- MnAu2Ga (Fm-3m, cubic), at the lattice parameters of MnRh2Ga: LDA+SOC near-Fermi-level density of states (DOS, window half-width ≈ 0.2 eV) 0.384 states/eV per atom, largest local spin magnetic moment μ_spin 3.243 Bohr magnetons, largest orbital moment magnitude on any atom 0.017 Bohr magnetons
- MgTaPt2 (Pmm2, orthorhombic): LDA near-Fermi-level density of states (DOS, window half-width ≈ 0.2 eV) 0.537 states/eV per atom, Fermi velocity averaged over the Fermi surface 5.261 10⁵ m/s
- Ca2ZnNSb (P4/mmm, tetragonal): PBEsol near-Fermi-level density of states (DOS, window half-width ≈ 0.2 eV) 0.103 states/eV per atom, G_VRH 48.76 GPa, modulus of elasticity (Hill average) 118.8 GPa, elastic modulus C11 128.7 GPa, elastic modulus C12 17.01 GPa, elastic modulus C13 53.69 GPa
- fcc calcium metal (Fm-3m, cubic): r2SCAN near-Fermi-level density of states (DOS, window half-width ≈ 0.2 eV) 1.200 states/eV per atom, Fermi velocity averaged over the Fermi surface 4.622 10⁵ m/s, G_VRH 8.93 GPa, modulus of elasticity (Hill average) 22.98 GPa, elastic modulus C11 22.41 GPa, elastic modulus C12 15.71 GPa; vs experimental value: shear modulus 7.4 GPa (fcc), Young's modulus 20 GPa (fcc), C11 27.8 GPa (inelastic neutron scattering), C12 18.2 GPa
- Zr2MoGe2 (P4/mbm, tetragonal), (100) surface plane, 10.2 Å thick film: HSE06 near-Fermi-level density of states (DOS, window half-width ≈ 0.2 eV) 0.652 states/eV per atom
- A15 Zr3Au (Pm-3n, cubic): r2SCAN+SOC near-Fermi-level density of states (DOS, window half-width ≈ 0.2 eV) 0.900 states/eV per atom
- B2 HfIr (Pm-3m): r2SCAN+SOC near-Fermi-level density of states (DOS, window half-width ≈ 0.2 eV) 0.838 states/eV per atom
- NaZr2Cl6 (P-31m, trigonal): LDA near-Fermi-level density of states (DOS, window half-width ≈ 0.2 eV) 0.950 states/eV per atom
- Heusler ZrPd2In, (110) surface plane, 9.2 Å thick film: HSE06 near-Fermi-level density of states (DOS, window half-width ≈ 0.2 eV) 0.495 states/eV per atom
- RuCoCu2Al6 (P3m1, trigonal): r2SCAN near-Fermi-level density of states (DOS, window half-width ≈ 0.2 eV) 0.332 states/eV per atom
- NiGa2Se4 (P-42m, tetragonal): PBEsol near-Fermi-level density of states (DOS, window half-width ≈ 0.2 eV) 0.624 states/eV per atom, spin polarisation near the Fermi level -22.17 %, G_VRH 20.35 GPa, modulus of elasticity (Hill average) 52.92 GPa, elastic modulus C11 61.49 GPa, elastic modulus C12 37.39 GPa
- Ti2BN (Cmcm, orthorhombic), (100) surface plane, 6.2 Å thick film: HSE12s near-Fermi-level density of states (DOS, window half-width ≈ 0.2 eV) 0.393 states/eV per atom